Calculated properties

When Cs<sub>2</sub>Te<sub>4</sub>O<sub>9</sub> in I-42d, tetragonal is calculated with r2SCAN meta-GGA, the electron band mass is 1.10 m_e.

When Ga3Al11 in Immm is calculated with r2SCAN meta-GGA, the 4s-projected local density of states at the Fermi level per eV per gallium atom is 0.094, the 4p-projected local density of states at the Fermi level per eV per gallium atom is 0.28 and the 3p-projected local density of states at the Fermi level per eV per aluminum atom is 0.23.

We ran r2SCAN+rVV10 on Fr<sub>2</sub>AgAsS<sub>4</sub> in P-1, triclinic and found that its electron occupation of the 4d subshell per silver atom is 9.8, its mean energy of the filled silver 4d states measured from the valence band edge is -2.77 eV, its electron occupation of the 4s subshell per arsenic atom is 1.4, its mean energy of the filled arsenic 4s states measured from the valence band edge is -12.88 eV, its electron occupation of the 4p subshell per arsenic atom is 2.7 and its electron occupation of the 3p subshell per sulfur atom is 4.8.

We ran r2SCAN meta-GGA on La<sub>3</sub>RuSi<sub>3</sub> (001) in C2/m, monoclinic (terminated by LaSi over La) and found that its average surface stress (f<sub>xx</sub> + f<sub>yy</sub>)/2 (positive in tension) is 1.8 N/m.

When PbVO<sub>2</sub>(SeO<sub>3</sub>)F in Pbca, orthorhombic is calculated with rVV10, the computed energy gap is 2.56 eV. Experimentally, PbVO2(SeO3)F (orthorhombic) has a band gap of 2.69 eV.

We ran r2SCAN meta-GGA on Sc<sub>2</sub>Cu<sub>2</sub>In in P4/mbm, tetragonal and found that its N(E) within ~0.2 eV of E<sub>F</sub> is 0.651 states/eV per atom.

We ran r2SCAN meta-GGA on Y<sub>3</sub>Pd<sub>2</sub>Au in P4/mmm, tetragonal and found that its ε<sub>1</sub> at 633 nm is -5.8 and its imaginary part of the dielectric constant at a wavelength of 633 nm is 6.5.

When bcc Fe (321) is calculated with r2SCAN meta-GGA, the work function Φ is 4.27 eV. As measured, Fe (bcc, Im-3m) has a work function of 4.68 eV (He I UPS).

When Mg<sub>5</sub>In<sub>6</sub>Ga in Immm, orthorhombic is calculated with r2SCAN meta-GGA, the electric field gradient V<sub>zz</sub> at Ga is 2.63 ×10²¹ V/m², the EFG asymmetry (Ga) is 0.31, the size of the Ga NMR quadrupolar coupling C<sub>Q</sub> is 10.9 MHz and the max. NQR freq. (Ga) is 5.52 MHz.

When calcite-type MgCO<sub>3</sub> (at 300 K) is calculated with r2SCAN meta-GGA, the intragrain lattice thermal conductivity along a for a grain size of 100 nm is 14 W m⁻¹ K⁻¹, the lattice thermal conductivity κ<sub>L</sub> of an individual 100 nm crystallite along the b axis is 14 W m⁻¹ K⁻¹ and the intragrain lattice thermal conductivity along c for a grain size of 100 nm is 13 W m⁻¹ K⁻¹.

When Mg<sub>2</sub>Cd<sub>3</sub>S<sub>2</sub>Se<sub>3</sub> in Cm, monoclinic is calculated with GGA-PBEsol, the electron band mass is 0.14 m_e.

When a random alloy of Nb0.722Ta0.278S3 in P21/m is calculated with r2SCAN+rVV10, the mean first-shell distance R for Nb–S pairs is 2.55 Å and the mean first-shell distance R for Ta–S pairs is 2.54 Å.

We ran optB86b-vdW on In2GaTe4 in R-3m and found that its density is 6.50 g/cm^3, its energy above the convex hull of competing phases is 35 meV per atom and its total DOS at the Fermi energy is 0.21 per eV per atom.

We ran HSE06 hybrid DFT on Pb5(PO4)3Cl in P63/m and found that its computed minimum direct energy gap is 4.82 eV, its computed band-gap energy (incl. SOC) is 4.17 eV and its computed SOC-corrected minimum direct gap is 4.40 eV.

We ran r2SCAN meta-GGA on Ca<sub>2</sub>PdZn<sub>2</sub> in Immm, orthorhombic and found that its superconducting pairing gap is 0.045 meV, its London length λ<sub>L</sub> is 49 nm, its coherence length in the superconducting state is 1800 nm, its Sommerfeld constant γ including the electron-phonon factor (1 + λ) is 10 mJ/(K² mol of formula units), its spin-summed density of states at the Fermi energy is 0.61 per eV per atom and its intraband plasma frequency Ω<sub>p</sub> is 4.8 eV.

When Mg<sub>3</sub>MoN<sub>4</sub> in Pmn2<sub>1</sub>, orthorhombic is calculated with HSE06 hybrid DFT, the computed minimum direct energy gap is 4.32 eV and the computed band-gap energy (incl. SOC) is 4.25 eV.

When RuCo<sub>2</sub>Ni<sub>2</sub>Si<sub>10</sub> in R3m, rhombohedral is calculated with SevenNet-l3i5 (machine-learned potential), the E<sub>f</sub> is -0.44 eV atom⁻¹.

When holes in the valence band of CdSb-type ZnAs is calculated with HSE06+SOC, the S at carrier concentration 1e+18 cm⁻³ and T = 300 K is 412 μV K⁻¹, the S at carrier concentration 1e+19 cm⁻³ and T = 300 K is 221 μV K⁻¹ and the S at carrier concentration 1e+20 cm⁻³ and T = 300 K is 74 μV K⁻¹.

We ran r2SCAN with HSE06 band edges on a N<sub>S</sub> center in Na<sub>2</sub>Ba<sub>2</sub>UO<sub>2</sub>S<sub>4</sub> in P-1, triclinic (site 2i at 0.1 0.2 0.62, in the growth that favours it most) and found that its formation energy with the Fermi level at midgap is 3.25 eV.

We ran r2SCAN+rVV10 on C<sub>11</sub>H<sub>9</sub>F<sub>2</sub>N<sub>5</sub>OS in P-1, triclinic and found that its computed energy gap is 1.83 eV.

When a v<sub>Ba</sub> center in BaSrZn<sub>2</sub>O<sub>2</sub>Se<sub>2</sub> in P3m1, trigonal is calculated with r2SCAN with HSE06 band edges, the number of unpaired spins in charge state -1 is 1 and the number of unpaired spins in charge state -2 is 0.00.

When an Y<sub>i</sub> center in YBS<sub>3</sub>O<sub>12</sub> in C2/c, monoclinic is calculated with HSE06 hybrid DFT, the (+3/+1) thermodynamic transition level above the valence band edge is 2.92 eV, the (+3/+1) thermodynamic transition level below the conduction band edge is 4.65 eV, the (−2/−3) thermodynamic transition level above the valence band edge is 6.96 eV and the (−2/−3) thermodynamic transition level below the conduction band edge is 0.60 eV.

We ran r2SCAN+rVV10 on SnTe(100) [Fm-3m] deposited on YOF(0001) [R-3m] and found that its work per unit area to separate the interface into two free surfaces is 0.32 J/m2, its minimum interfacial distance is 2.94 Å and its interface dipole Δ is 0.05 eV.

When BaYbAsCl in R3m is calculated with r2SCAN+rVV10, the spin contribution to the total magnetic moment with SOC is 0.09 μB per formula unit.